Simulation summary

With DFT-r2SCAN, we obtain for GaN (000$\bar{1}$) covered by LaC$_2$ an interfacial energy γ of 0.21 J/m^2.

Calculations on rhombohedral perovskite potassium niobium oxide with DFT-r2SCAN yield a slope of E$_g$ versus pressure of -52.1 meV/GPa, a calculated change in band gap per unit volumetric strain of 6.50 eV, a calculated direct-gap volume deformation potential a$_V$ of 7.55 eV and a bulk modulus under hydrostatic loading of 125 GPa. Measurements on KNbO3 (Amm2) find a bulk modulus of 142 GPa (high-pressure X-ray diffraction).

With r²SCAN+rVV10, we obtain for intermetallic KPt$_2$In$_2$ (I4/mmm, #139) a decomposition energy ΔE$_d$ (compound minus competing phases) of 66 meV/atom and a DOS at E$_F$ of 0.50 per eV per atom.

Calculations on intermetallic Y$_3$Pd$_4$In$_2$ (C2/m, #12) with DFT-r2SCAN yield a density of states at the Fermi level of 0.59 per eV per atom.

With DFT-r2SCAN, we obtain for intermetallic Er$_2$Co$_2$Al (Immm, #71) a number of 5d electrons per erbium atom in filled states of 2.2, an erbium 5d band centre (filled states only, Fermi level at zero) of -2.19 eV, a number of 3d electrons per cobalt atom in filled states of 7.9, a cobalt 3d band centre (filled states only, Fermi level at zero) of -1.91 eV, a number of 3p electrons per aluminum atom in filled states of 2.4 and an aluminum 3p band centre (filled states only, Fermi level at zero) of -2.63 eV.

Calculations on hafnium(IV) nitride (Fd$\bar{3}$m, #227) with DFT-HSE06 yield a calculated minimum direct band gap of 2.09 eV, a calculated fundamental gap including spin–orbit effects of 1.94 eV and a calculated minimum direct band gap with spin-orbit coupling of 2.07 eV. Measurements on Hf3N4 (I-43d) find a band gap of 1.8 eV (at an unstated temperature, by x-ray absorption and emission).

With DFT-r2SCAN, we obtain for Mn6Rh5Pd (Cmmm) a heat of formation of -0.43 eV atom⁻¹.

Calculations on intermetallic Sc$_9$MgHf$_2$ (P4/mmm, #123) with DFT-r2SCAN (remark: metallic, and in good metals electrons carry most of the heat) yield a ratio of bulk modulus to shear modulus of 1.90, a longitudinal wave speed c$_L$ of 4.74 km s⁻¹, a transverse wave speed c$_T$ of 2.64 km s⁻¹, an average acoustic velocity of 2.94 km s⁻¹, a Debye temperature of 303 K and a minimum lattice contribution to the thermal conductivity of 0.67 W/m-K.